With DFT (r2SCAN), we obtain for diamond cubic tin (under biaxial strain of -1% in the (001) plane) a V/N of 35.0 Å3/atom. Measurements on unstrained Sn (Fd-3m) find a volume of 34.19 Å³/atom (diffraction).
With DFT (r2SCAN), we obtain for hcp magnesium (P63/mmc) (under biaxial strain of +1.5% in the (0001) plane) (remark: without LO-TO splitting) a highest phonon wavenumber at q = 0 (without LO–TO splitting) of 264 cm-1. Measurements on unstrained Mg (hcp, P63/mmc) find a highest zone-centre phonon of 7.23 THz, or 241 cm⁻¹ (290 K, Γ3+ mode, from force-constant fit to measured phonon data).
Calculations on a sheet of MoTe2 (two layers, turned 180°, Te over a hollow) with r2SCAN+rVV10 (remark: doubtful: two programs disagree under rev-vdW-DF2) yield a bilayer binding energy of 0.292 J m-2.
With DFT (r2SCAN), we obtain for Y13Co4Ni2 (Immm) a largest local moment of 1.01 Bohr magnetons, a magnetization of 0.04 T, an absolute DOS spin polarization at EF of 46 % and an energy advantage of parallel spin alignment over the best alternative arrangement of 15 meV per magnetic atom.
With r2SCAN+rVV10, we obtain for Cu1 F6 Hg2 Sb1 (P-31m) a ΔHf of -1.77 eV/atom.
With r2SCAN+rVV10, we obtain for half-Heusler lanthanum platinum bismuthide a V/N of 27.4 Å3/atom.
Calculations on Mo1 Nb1 Ni1 W1 (F-43m) with DFT (LDA) yield a V/N of 14.6 Å3/atom.
With DFT-PBE, we obtain for ordered K0.5Li0.5BeCl3 (C2/c) (NSP calculation) a V/N of 22.8 Å3/atom.